Calculated properties

We ran r²SCAN on monoclinic Y4FeIn [#15] and found that its log-log slope of magnetic moment versus volume is 0.56 and its bulk modulus under hydrostatic loading is 45.3 GPa.
We ran r²SCAN+U on monoclinic PbNiCo3O8 [#12] and found that its log-log slope of magnetic moment versus volume is 0.47 and its bulk modulus under hydrostatic loading is 123 GPa.
We ran r²SCAN on orthorhombic LaY2Mg2 [#63] and found that its log-log slope of magnetic moment versus volume is 9.76 and its bulk modulus under hydrostatic loading is 36.4 GPa.
When La4Ni3O10 [Cmce] is calculated with r²SCAN+U, the log-log slope of magnetic moment versus volume is 0.79 and the bulk modulus under hydrostatic loading is 159 GPa. Experimentally, La4Ni3O10 (monoclinic trilayer Ruddlesden-Popper, P21/c) has a bulk modulus of 188 GPa (powder, 300 K, high-pressure synchrotron XRD).
We ran r²SCAN on rhombohedral Ba3Sr2Mg2 [#166] and found that its log-log slope of magnetic moment versus volume is 0.57 and its bulk modulus under hydrostatic loading is 13.0 GPa.
When orthorhombic Mg14CoZn [#38] is calculated with r²SCAN, the log-log slope of magnetic moment versus volume is 0.35 and the bulk modulus under hydrostatic loading is 42.2 GPa.
We ran r²SCAN on rhombohedral Ti3Bi2 [#166] and found that its log-log slope of magnetic moment versus volume is 3.10 and its bulk modulus under hydrostatic loading is 78.9 GPa.
We ran r²SCAN+U+rVV10 on AgCu2CoF8 [P1] and found that its log-log slope of magnetic moment versus volume is -0.04 and its bulk modulus under hydrostatic loading is 61.6 GPa.
When orthorhombic RhPtGa [#62] is calculated with r²SCAN, the log-log slope of magnetic moment versus volume is 2.60 and the bulk modulus under hydrostatic loading is 218 GPa.
We ran r²SCAN+U on triclinic Ba3Cr2O7 [#2] and found that its log-log slope of magnetic moment versus volume is 0.34 and its bulk modulus under hydrostatic loading is 95.3 GPa.
We ran r²SCAN on orthorhombic Mn2CoSb [#44] and found that its log-log slope of magnetic moment versus volume is 0.83.
When monoclinic NiNbO4 [#12] is calculated with r²SCAN+U, the log-log slope of magnetic moment versus volume is 2.29.
When orthorhombic Ca2LaMg2 [#63] is calculated with r²SCAN, the log-log slope of magnetic moment versus volume is -0.24 and the bulk modulus under hydrostatic loading is 25.7 GPa.
We ran r²SCAN on Fe7Co [I4/mmm] and found that its log-log slope of magnetic moment versus volume is 0.53.
When monoclinic AgNiPd2O6 [#12] is calculated with r²SCAN+U, the log-log slope of magnetic moment versus volume is -0.16 and the bulk modulus under hydrostatic loading is 64.9 GPa.
We ran r²SCAN on orthorhombic MnCo5Al6 [#65] and found that its log-log slope of magnetic moment versus volume is 1.77 and its bulk modulus under hydrostatic loading is 163 GPa.